- RbPt2CdIn in I-4m2: r2SCAN enthalpy of formation -0.3 eV/atom
- KBa<sub>2</sub>Nb<sub>3</sub>O<sub>10</sub> in Cmcm: r2SCAN net magnetization 0.0 μB per atom
- TiGa2 in Cmmm: r2SCAN density 6.72 g cm⁻³, energy above the convex hull of competing phases -23 meV atom⁻¹, E<sub>coh</sub> 3.93 eV/atom, density of states at the Fermi energy 0.36 per eV per atom
- MgZnO2 in P3121: r²SCAN+rVV10 (remark: no self-trapped carrier was found) STH binding energy 0.00 eV
- aluminum antimonate in Cmmm: r2SCAN density 5.77 g cm⁻³, energy above the convex hull of competing phases 7 meV atom⁻¹, E<sub>coh</sub> 5.22 eV/atom
- Zr<sub>3</sub>ScN<sub>4</sub> in Pm-3m: PBEsol (remark: doubtful) density of electronic states g(E) within roughly 0.4 eV on either side of the Fermi level 0.276 states/eV per atom
- tetragonal barium tungstate: r²SCAN+rVV10 elastic shear modulus 27 GPa, Young's modulus E 71 GPa
- VMnP in Pnma: r2SCAN maximum atomic magnetic moment μ<sub>max</sub> 2.21 μ_B, J<sub>s</sub> 0.00 T, modulus of the electron spin polarization P(E<sub>F</sub>) 0.0 %, ferromagnetic stabilization energy relative to the lowest competing magnetic order -71 meV per magnetic atom
- monosilane in P2<sub>1</sub>/c: r2SCAN cell volume per atom 14 Å^3/atom
- TmTl<sub>9</sub> in P4/mmm: r2SCAN density 11.38 g cm⁻³, density of states at the Fermi energy 0.581 per eV per atom
- Cu2ZnSnSe4 in I-42m: r²SCAN+rVV10 cell volume per atom 23 Å^3/atom; vs experiment: volume = 22.93 Å³/atom (diffraction)
- TlAgOF<sub>2</sub> in Pnma: r2SCAN net magnetization 0.0 μB per atom
- CaNiGe in Pnma: r2SCAN photon-energy span of the hyperbolic band 0.00 eV, C* (CIE L*C*h) 8, CIELAB lightness 67, red–green coordinate a* 5, b* component in CIE L*a*b* color space -6, minimum plasma energy over polarizations 3.04 eV
- Mn<sub>2</sub>CrCl<sub>6</sub> in P4<sub>2</sub>/mnm: r²SCAN+U net magnetization 0.0 μB per atom
- Zn3S2Se in P3m1, +1.2% biaxial strain in the (11-20) plane: LDA effective mass of electrons 0.12 m_e
- PdPtAl in Pnma: r2SCAN calculated bandgap 0.0 eV
- LiGd2MgAl2 in C2/m: r2SCAN net magnetization 0.0 μB per atom
- Na<sub>2</sub>HgO<sub>2</sub> in I4/mmm: r²SCAN+rVV10 effective mass of electrons 0.67 m_e
- TaSCl in P31m: r²SCAN+rVV10 density 6.75 g cm⁻³, E<sub>coh</sub> 5.47 eV/atom
- ScAl3N4 in Cm: PBEsol VRH shear modulus G 81.00 GPa, Young's modulus E in the Hill approximation 211.4 GPa, frequency of the highest optical mode at Γ in the computed cell 732.3 cm-1, Poisson's ratio (Hill) 0.305, isotropic aggregate V<sub>P</sub> 9.307 km/s, shear sound speed (polycrystalline) 4.932 km/s
- ordered HgSe<sub>0.5</sub>Te<sub>0.5</sub>(11-20) in P3m1, 6.7 Å film: PBE+D3(BJ) calculated bandgap 1.3 eV
- Sr<sub>2</sub>ZrCl<sub>8</sub> in P2<sub>1</sub>/c: r²SCAN+rVV10 density 2.87 g cm⁻³, E<sub>coh</sub> 4.39 eV/atom
- cobalt ditelluride in P-3m1: r²SCAN+rVV10 monolayer ionization potential 5.21 eV, vacuum-level shift from one side of a freestanding layer to the other 0.00 eV, calculated E<sub>g</sub>(monolayer) − E<sub>g</sub>(bulk) 0.00 eV, areal magnetization of an isolated monolayer 0 μB per nm², exfoliation energy (E<sub>exf</sub>) 38.8 meV/Å^2
- boron trioxide in Pbcn: r2SCAN enthalpy of formation -2.5 eV/atom; vs experiment: B2O3 (amorphous): formation enthalpy = -1245.2 kJ/mol (298 K)